1. C₅H₅BrClN (Pca2₁), at 2 GPa: rVV10 (remark: without LO-TO splitting) top zone-centre optical mode 3165 cm-1
2. Na₂ZnSn₂S₆ (Fdd2): r2SCAN+rVV10 (remark: without LO-TO splitting) top zone-centre optical mode 386 cm-1
3. GaAlBAs₃ (P3m1): WC (remark: without LO-TO splitting) top zone-centre optical mode 625 cm-1
4. AgIr₇ (P4/mmm), -1% biaxial strain in the (110) plane: PET-OMat-S (machine-learned potential) (remark: without LO-TO splitting) top zone-centre optical mode 203 cm-1
5. Hf2MoIn (P4/mmm), at 6 GPa: DFT (r2SCAN) (remark: without LO-TO splitting) top zone-centre optical mode 208 cm-1
6. C15 NbCr₂: DFT (LDA) (remark: without LO-TO splitting) top zone-centre optical mode 430 cm-1
7. LaHBr₂ (P6₃/mmc): r2SCAN+rVV10 (remark: without LO-TO splitting) top zone-centre optical mode 1019 cm-1
8. La2MoO6 (I41/acd): r2SCAN+U (remark: without LO-TO splitting) top zone-centre optical mode 917 cm-1
9. Zr₂MoPd (P4/mmm): DFT (PBEsol) (remark: without LO-TO splitting) top zone-centre optical mode 235 cm-1
10. PtCuAl₄ (R3̄m): MACE-MPA-0 (machine-learned potential) (remark: without LO-TO splitting) top zone-centre optical mode 285 cm-1
11. Sr₂CoCu (R3m): hybrid DFT (HSE06) (remark: doubtful; without LO-TO splitting) top zone-centre optical mode 182 cm-1
12. AgInTe₂ (P4̄m2): r2SCAN+rVV10 (remark: without LO-TO splitting) top zone-centre optical mode 177 cm-1; vs experimental value: AgInTe2 (I-42d): highest zone-centre phonon = 168 cm⁻¹ (far-infrared reflectivity)
13. ordered Sr₀.₅Ca₀.₅As (P6̄2m): r2SCAN+rVV10 (remark: without LO-TO splitting) top zone-centre optical mode 242 cm-1
14. TaNb₃Mo₂C₃ (P3m1): DFT (PBEsol) (remark: without LO-TO splitting) top zone-centre optical mode 658 cm-1
15. Cs₂SrOsO₆ (Fm3̄m): DFT (PBEsol) (remark: without LO-TO splitting) top zone-centre optical mode 814 cm-1
16. ordered Ga₀.₈Al₀.₂P₀.₄As₀.₆ (R3m), +1.5% biaxial strain in the (0001) plane: hybrid DFT (HSE06) (remark: without LO-TO splitting) top zone-centre optical mode 407 cm-1
17. Zr₃SSe₅ (P3m1), +2% biaxial strain in the (0001) plane, other dimensions held: PET-OMat-S+D3(BJ) (machine-learned potential) (remark: without LO-TO splitting) top zone-centre optical mode 298 cm-1
18. ordered PbS₀.₂₅Se₀.₅Te₀.₂₅ (R3m), at 6 GPa: DFT (r2SCAN) (remark: without LO-TO splitting) top zone-centre optical mode 222 cm-1
19. PbCdSnS₃ (P3m1), -1.5% biaxial strain in the (0001) plane: DFT (PBEsol) (remark: without LO-TO splitting) top zone-centre optical mode 249 cm-1
20. SrCuPF (P4/nmm), on the lattice of SrCuAsF: hybrid DFT (HSE06) (remark: without LO-TO splitting) top zone-centre optical mode 277 cm-1
21. SnCdTe₂ (P3m1), +3% biaxial strain in the (0001) plane, other dimensions held: rVV10 (remark: without LO-TO splitting) top zone-centre optical mode 153 cm-1
22. Ca₃AlGa₂Si₂NbO₁₄ (C2): DFT (PBEsol) (remark: without LO-TO splitting) top zone-centre optical mode 974 cm-1
23. BeCaO2 (I-42d): PET-OMat-S (machine-learned potential) (remark: without LO-TO splitting) top zone-centre optical mode 677 cm-1
24. C₅H₉ErN₂O₈ (C222₁): r2SCAN+rVV10 (remark: without LO-TO splitting) top zone-centre optical mode 3459 cm-1
25. TaAgCu4 (F-43m): SevenNet-l3i5 (machine-learned potential) (remark: without LO-TO splitting) top zone-centre optical mode 348 cm-1
26. Hf₄CuZn (P4/mmm): DFT (PBEsol) (remark: without LO-TO splitting) top zone-centre optical mode 173 cm-1
27. YGaTe2 (Amm2): DFT (PBEsol) (remark: without LO-TO splitting) top zone-centre optical mode 202 cm-1
28. TiZrTaSe₆ (R3): rVV10 (remark: without LO-TO splitting) top zone-centre optical mode 264 cm-1
29. Na2AgAs (Cmcm): DFT (r2SCAN) (remark: without LO-TO splitting) top zone-centre optical mode 243 cm-1
30. AuIn5 (P4/mmm): PET-OMat-S (machine-learned potential) (remark: without LO-TO splitting) top zone-centre optical mode 95 cm-1
31. CuC2S2O6F6 (P-1): r2SCAN+rVV10 (remark: without LO-TO splitting) top zone-centre optical mode 1266 cm-1
32. TaZn₃ (I4/mmm): DFT (PBEsol) (remark: without LO-TO splitting) top zone-centre optical mode 216 cm-1